Simulation summary

With PBEsol, we obtain for TlPbBr₃ in Pnma, no. 62 a calculated bandgap energy of 2.16 eV.
Calculations on KCu₂VS₄ in Ama2, no. 40 with HSE06 yield a calculated bandgap energy of 2.11 eV.
With RS-DDH, we obtain for C₂H₉N₄O₄As in Cc, no. 9 (with the lattice vectors of C₂H₉N₄O₄P) a calculated bandgap energy of 8.30 eV.
With r²SCAN, we obtain for MnB₂ in P6/mmm, no. 191 (+2.4% uniaxial deformation along [0001], cell otherwise fixed) a calculated bandgap energy of 0.00 eV. When unstrained MnB2 (P6/mmm) is measured, the band gap is 0 eV (a metal, no gap).
With r²SCAN, we obtain for AgMg₂ScS₄ in Cmmm, no. 65 a calculated bandgap energy of 1.88 eV.
With PBEsol+D3, we obtain for ordered Ga₀.₂₅Al₀.₇₅N in P4̄3m, no. 215 a calculated bandgap energy of 3.33 eV. Experiment gives Ga0.25Al0.75N (alloy, wurtzite, P63mc) a band gap of 5.25 eV (film, 300 K, deep-UV photoluminescence).
With HSE06, we obtain for GaAl2As3 in C222 a calculated bandgap energy of 2.11 eV.
With r²SCAN, we obtain for Rb₂MoO₂F₄ in Ama2, no. 40 a calculated bandgap energy of 3.88 eV.
Calculations on CsF₂ in I4/mmm, no. 139 with vdW-DF3-opt1 yield a calculated bandgap energy of 0.00 eV.
With CAM-B3LYP+SOC, we obtain for KLaTi₂O₆ in C2/m, no. 12 (-1% uniaxial deformation along [010]) a calculated bandgap energy of 8.22 eV.
Calculations on ordered AlP₀.₂₅As₀.₅Sb₀.₂₅ in R3m, no. 160 with PBEsol yield a calculated bandgap energy of 0.37 eV.
Calculations on Zn₂LaBiO₆ in R3̄, no. 148 with DSH yield a calculated bandgap energy of 4.38 eV.
Calculations on KGaSnSe₄ in I222, no. 23 with r²SCAN0 yield a calculated bandgap energy of 3.74 eV. Experiment gives KGaSnSe4 (β, monoclinic) a band gap of 1.73 eV (composition K0.996Ga1.038Sn0.963Se4).
Calculations on Cs₃Ge₂Br₇ in I4/mmm, no. 139 with HSE06 yield a calculated bandgap energy of 1.44 eV.
Calculations on hexagonal CrSi₂ (+4.5% uniaxial deformation along [112̄0], cell otherwise fixed) with HSE06 yield a calculated bandgap energy of 1.31 eV. Experiment gives unstrained CrSi2 (C40 hexagonal, P6222) a band gap of 0.35 eV (indirect).
With r²SCAN, we obtain for V2TaNbN4 in P3m1 a calculated bandgap energy of 0.00 eV.
With r²SCAN+rVV10, we obtain for La6PTe5 in C2/m a calculated bandgap energy of 0.00 eV.
Calculations on Cs3Ag2I in P4/mmm (+3% uniaxial strain along [100]) with HSE06 yield a calculated bandgap energy of 0.43 eV.
With HSE06, we obtain for Mg₄PdAg₂ in R3̄m, no. 166 a calculated bandgap energy of 0.00 eV.
With HSE06, we obtain for Fe2Co2Pt3 in Cmmm a calculated bandgap energy of 0.00 eV.
Calculations on Pd5AgTe in P4/mmm with r²SCAN yield a calculated bandgap energy of 0.00 eV.
With HSE06, we obtain for Tl₂LaAcS₄ in P2/m, no. 10 a calculated bandgap energy of 2.66 eV.
With HSE06, we obtain for C₇H₆AgF₃N₄O₃S in P2₁, no. 4 a calculated bandgap energy of 4.67 eV.
Calculations on Ta₄FeCo in I422, no. 97 (shear strain of +1.5% between the [110] and [001] directions) with HSE06 yield a calculated bandgap energy of 0.00 eV.